DFT results

Pm6ZnSi2S14 [P3] was studied in r²SCAN (remark: 4f levels left out), where its calculated bandgap equals 2.2 eV.

Within HSE, Ga5As4Sb [Imm2] is found to have a calculated bandgap of 0.9 eV.

Within HSE, a Ti4CoCu3(100) slab [I4mm] (6.4 Å thick film) is found to have a calculated bandgap of 0.0 eV.

TiZn2Si [P4/mmm] (biaxially strained by +2% in the (001) plane, cell otherwise fixed) was studied in HSE, where its calculated bandgap equals 0.0 eV.

Within r²SCAN, beta-SrCN2 is found to have a calculated bandgap of 3.5 eV.

Within GGA-PBEsol, Tl2O6BrCl [R3m] (remark: doubtful: two programs disagree under PBEsol) is found to have a calculated bandgap of 3.9 eV.

Within TASK, Na2HgGeO4 [I-4] is found to have a calculated bandgap of 2.8 eV.

Within HSE, β-BaZn2P2 is found to have a calculated bandgap of 0.5 eV.

CaEu2La3Zn3In3 [Imm2] was studied in HSE12s, where its calculated bandgap equals 0.0 eV.

Tl4As2S5 [Cm] was studied in HSE06+D3, where its calculated bandgap equals 1.4 eV.

Within HSE, stannite ZnAg2SnTe4 is found to have a calculated bandgap of 0.5 eV.

CaTiSn(PO4)3 [R3c] was studied in r2SCAN+U, where its calculated bandgap equals 1.6 eV.

Within DD-RSH-CAM with spin-orbit coupling, GaSb-I is found to have a calculated bandgap of 0.8 eV. As measured, it has a band gap of 0.81 eV (zincblende, 4 K).

beta-WB [Cmcm] ((001) biaxial strain, ε = +2.4%) was studied in HSE, where its calculated bandgap equals 0.0 eV. In experiments on unstrained WB (β, orthorhombic Bf CrB-type, Cmcm), the band gap is 0 eV (metallic, no gap).

A random substitutional alloy of Zn0.367Pb0.633Te [Fm-3m] was studied in HSE (remark: The cell didn't keep the structure that is given, since its atoms moved up to 1.5 Å from their sites, so its values are those of a distorted form), where its calculated bandgap equals 1.4 eV.

CaBeSi2 [Cmcm] (NM calculation) was studied in r2SCAN+rVV10, where its calculated bandgap equals 0.0 eV.